Simulation summary

Co3Ni2Ir3 (C2/m) by DFT-r2SCAN -> modulus of elasticity in shear 111 GPa, elastic modulus 286 GPa, Poisson's ratio 0.28, ρ_calc 14.7 g/cc, K 220 GPa, universal anisotropy index (5G_V/G_R + K_V/K_R − 6) 1.0
N (nitrogen) (R-3c, rhombohedral) by r2SCAN+rVV10 -> modulus of elasticity in shear 1.3 GPa, elastic modulus 3.5 GPa, Poisson's ratio 0.32, ρ_calc 1.15 g/cc, K 3.2 GPa, universal anisotropy index (5G_V/G_R + K_V/K_R − 6) 0.12; vs observed: bulk modulus 2.98 GPa (hexagonal ε, high-pressure phase, extrapolated to zero pressure, diamond anvil XRD); N2 (solid): density 1.026 g/cm³ (solid)
Ni7InAs2 (I4/mmm, tetragonal) by DFT-r2SCAN -> modulus of elasticity in shear 53 GPa, elastic modulus 144 GPa
Y7Ni2Se2 (Imm2) by DFT-r2SCAN -> modulus of elasticity in shear 33.2 GPa, elastic modulus 84.9 GPa, Poisson's ratio 0.28, ρ_calc 5.48 g/cc, K 63.7 GPa, universal anisotropy index (5G_V/G_R + K_V/K_R − 6) 0.21
EuCu2Sn2 (C2/m, monoclinic) by DFT-r2SCAN -> modulus of elasticity in shear 35.0 GPa, elastic modulus 90.0 GPa, Poisson's ratio 0.28, ρ_calc 7.97 g/cc, K 69.3 GPa, universal anisotropy index (5G_V/G_R + K_V/K_R − 6) 0.64
Tm2Ru (I4/mcm, tetragonal) by DFT-r2SCAN -> modulus of elasticity in shear 30 GPa, elastic modulus 82 GPa
2H-molybdenum diselenide (P63/mmc, hexagonal) by r2SCAN+rVV10 -> modulus of elasticity in shear 34.8 GPa, elastic modulus 84.7 GPa, Poisson's ratio 0.22, ρ_calc 6.81 g/cc, K 38.5 GPa, universal anisotropy index (5G_V/G_R + K_V/K_R − 6) 3.9; vs observed: density 6.9 g/cm³ (hexagonal, 298 K), bulk modulus 45.7 GPa (2H, high-pressure X-ray diffraction)
Sc4TaN5 (Immm, orthorhombic) by DFT-r2SCAN -> modulus of elasticity in shear 184 GPa, elastic modulus 440 GPa, Poisson's ratio 0.20, ρ_calc 6.47 g/cc, K 242 GPa, universal anisotropy index (5G_V/G_R + K_V/K_R − 6) 0.01
NaCaAlSi2O7 (P21, monoclinic) by DFT-r2SCAN -> modulus of elasticity in shear 49 GPa, elastic modulus 124 GPa
Bi4SeS2 (R-3m, rhombohedral) by r2SCAN+rVV10 -> modulus of elasticity in shear 17.7 GPa, elastic modulus 46.0 GPa, Poisson's ratio 0.30, ρ_calc 7.97 g/cc, K 34.6 GPa, universal anisotropy index (5G_V/G_R + K_V/K_R − 6) 2.9
ScHfRhCu (F-43m, cubic) by DFT-r2SCAN -> modulus of elasticity in shear 47.8 GPa, elastic modulus 129 GPa, Poisson's ratio 0.35, ρ_calc 9.57 g/cc, K 143 GPa, universal anisotropy index (5G_V/G_R + K_V/K_R − 6) 0.17
TiNbMo6 (P4/mmm, tetragonal) by DFT-r2SCAN -> modulus of elasticity in shear 92.6 GPa, elastic modulus 246 GPa, Poisson's ratio 0.33, ρ_calc 9.39 g/cc, K 240 GPa, universal anisotropy index (5G_V/G_R + K_V/K_R − 6) 0.51
Mn7GeN2 (P4/mmm, tetragonal) by DFT-r2SCAN -> modulus of elasticity in shear 65.2 GPa, elastic modulus 163 GPa, Poisson's ratio 0.25, ρ_calc 6.37 g/cc, K 108 GPa, universal anisotropy index (5G_V/G_R + K_V/K_R − 6) 0.29
Ba4IrAg2 (C2/m, monoclinic) by DFT-r2SCAN -> modulus of elasticity in shear 10.8 GPa, elastic modulus 27.8 GPa, Poisson's ratio 0.28, ρ_calc 5.84 g/cc, K 20.3 GPa, universal anisotropy index (5G_V/G_R + K_V/K_R − 6) 0.64
LaNi2Si2 (I4/mmm, tetragonal) by DFT-r2SCAN -> modulus of elasticity in shear 64.1 GPa, elastic modulus 164 GPa, Poisson's ratio 0.28, ρ_calc 6.37 g/cc, K 123 GPa, universal anisotropy index (5G_V/G_R + K_V/K_R − 6) 0.35
TiSbTe (Immm, orthorhombic) by DFT-r2SCAN -> modulus of elasticity in shear 53.4 GPa, elastic modulus 130 GPa, Poisson's ratio 0.22, ρ_calc 7.05 g/cc, K 77.7 GPa, universal anisotropy index (5G_V/G_R + K_V/K_R − 6) 0.76